alpha-BaB2O4: calculated and measured properties

Volume: calculated: DFT (r2SCAN) 14.23 Å³/atom; r2SCAN+rVV10 13.85 Å³/atom | experiment: 14.01 Å³/atom (298 K, diffraction)